DFT results

Q: What does HSE06 give for Ca2HfZrO6 in P21/c, No. 14?
A: The calculated direct band gap is 5.88 eV, the theoretical density is 5.79 g/cm3 and the E_compound − E_competing phases is 0 meV atom⁻¹.

Task: estimate the HSE06 result for ZnFeF5·2H2O in Imma.
Answer: calculated direct band gap 4.74 eV

Task: estimate the r2SCAN+rVV10 result for RbPb3Cl7 in C2/m, No. 12.
Answer: calculated direct band gap 3.71 eV and calculated band gap including spin-orbit coupling 3.00 eV

Task: estimate the r2SCAN result for KNa3MoO5 in C2/m, No. 12.
Answer: calculated direct band gap 3.43 eV

Task: estimate the HSE06 result for In5Ta5O4(CN2)F20 in P4/nmm, No. 129.
Answer: calculated direct band gap 3.97 eV, calculated band gap including spin-orbit coupling 3.82 eV, theoretical density 4.24 g/cm3 and E_compound − E_competing phases 29 meV atom⁻¹

Task: estimate the GW (G0W0@r2SCAN) result for L-SbOF in Pnma, No. 62.
Answer: calculated direct band gap 5.60 eV, spectral weight of the quasiparticle peak at the VBM 0.80, quasiparticle weight at the conduction band minimum 0.83, calculated band gap including spin-orbit coupling 5.19 eV and calculated minimum vertical band gap in the presence of SOC 5.58 eV

Q: What does HSE06 give for Na2BaSi2O6 in P21, No. 4?
A: The calculated direct band gap is 6.07 eV.

Task: estimate the HSE06 result for Cs2CdSnTe4 in I-42m, No. 121.
Answer: calculated direct band gap 2.10 eV

Task: estimate the HSE06 result for Li4HfIrO6 in C2.
Answer: calculated direct band gap 1.62 eV

Task: estimate the HSE06 result for GeBr2 in Cmce.
Answer: calculated direct band gap 2.98 eV and calculated band gap including spin-orbit coupling 2.82 eV

Task: estimate the HSE06 result for Ag2Rh2TiS6 in C2/m, No. 12.
Answer: calculated direct band gap 1.57 eV and calculated band gap including spin-orbit coupling 1.15 eV

Q: What does GW (G0W0@HSE06) give for CdO in Fm-3m?
A: The calculated direct band gap is 2.53 eV, the spectral weight of the quasiparticle peak at the VBM is 0.77 and the quasiparticle weight at the conduction band minimum is 0.84.
When it is measured, the smallest direct gap is 2.3 eV (rocksalt, optical band gap).

Task: estimate the HSE06 result for rock-salt AgCl in Fm-3m (on the r2SCAN structure).
Answer: calculated direct band gap 4.53 eV
In experiments on it, the smallest direct gap is 5.1 eV (roughly, at an unstated temperature, from the absorption edge).

Task: estimate the HSE06 result for Ga2SnSe3 in P3m1.
Answer: calculated direct band gap 1.58 eV and calculated band gap including spin-orbit coupling 1.43 eV

Q: What does evGW0 give for alpha-SnSe in Pnma (on the r2SCAN+rVV10 structure)?
A: The calculated direct band gap is 1.56 eV.
In the lab, SnSe (Pnma) shows a smallest direct gap of 1.2 eV (orthorhombic, 300 K).

Q: What does HSE06 give for Na16Li4H2(CH3)(CN2)8(NH2) in P1, No. 1?
A: The calculated direct band gap is 4.95 eV.

Task: estimate the HSE06 result for Cd2ZnTeSe2 in P3m1, No. 156.
Answer: calculated direct band gap 0.81 eV and calculated band gap including spin-orbit coupling 0.51 eV

Task: estimate the PBE result for Cs2SnP2Se6 in P21/c, No. 14.
Answer: calculated direct band gap 1.80 eV
In the lab, it shows a band gap of 2.06 eV (monoclinic).

Q: What does HSE06 give for Cu2BeSnSe4 in I-4, No. 82?
A: The calculated direct band gap is 1.20 eV, the calculated band gap including spin-orbit coupling is 1.12 eV and the calculated minimum vertical band gap in the presence of SOC is 1.12 eV.

Task: estimate the GW (G0W0@r2SCAN) result for BiMg2ScO6 in R3, No. 146.
Answer: calculated direct band gap 4.14 eV, spectral weight of the quasiparticle peak at the VBM 0.74, quasiparticle weight at the conduction band minimum 0.79, calculated band gap including spin-orbit coupling 4.05 eV and calculated minimum vertical band gap in the presence of SOC 4.16 eV

Task: estimate the HSE06 result for RbTbO2 in R-3m, No. 166 (remark: 4f levels left out).
Answer: calculated direct band gap 5.21 eV and calculated band gap including spin-orbit coupling 5.00 eV

Q: What does HSE06 give for schafarzikite-type ZnSb2O4?
A: The calculated direct band gap is 3.75 eV, the theoretical density is 5.60 g/cm3 and the E_compound − E_competing phases is 6 meV atom⁻¹.

Task: estimate the HSE06 result for BaZrMoN4 in P21/m, No. 11.
Answer: calculated direct band gap 2.65 eV and calculated band gap including spin-orbit coupling 2.65 eV

Q: What does HSE06 give for NASICON-type CsZr2(PO4)3?
A: The calculated direct band gap is 6.39 eV and the calculated band gap including spin-orbit coupling is 6.36 eV.

Task: estimate the HSE06 result for SrZn2O3 in P212121.
Answer: calculated direct band gap 3.02 eV

Task: estimate the HSE06 result for AgPF6 in R-3m, No. 166.
Answer: calculated direct band gap 5.84 eV, calculated band gap including spin-orbit coupling 5.62 eV and calculated minimum vertical band gap in the presence of SOC 5.64 eV

Q: What does HSE06 give for Tl3In2O5(OH)5 in Pm, No. 6?
A: The calculated direct band gap is 1.75 eV and the calculated band gap including spin-orbit coupling is 1.71 eV.

Task: estimate the r2SCAN+U result for InCr2Mo5O12 in R3, No. 146.
Answer: calculated direct band gap 2.74 eV

Task: estimate the HSE06 result for CoHfBr6 in P-31c.
Answer: calculated direct band gap 3.60 eV and calculated band gap including spin-orbit coupling 3.54 eV

Q: What does HSE06 give for FeO in C2/m, No. 12?
A: The calculated direct band gap is 2.29 eV, the theoretical density is 5.85 g/cm3 and the E_compound − E_competing phases is -11 meV atom⁻¹.
Experimentally, FeO (Fm-3m) has a density of 5870 kg/m³.

Q: What does HSE06 give for MnGe(BO3)2 in R-3?
A: The calculated direct band gap is 5.08 eV.

Task: estimate the r2SCAN result for Cd4SbP3 in Pc, No. 7.
Answer: calculated direct band gap 0.80 eV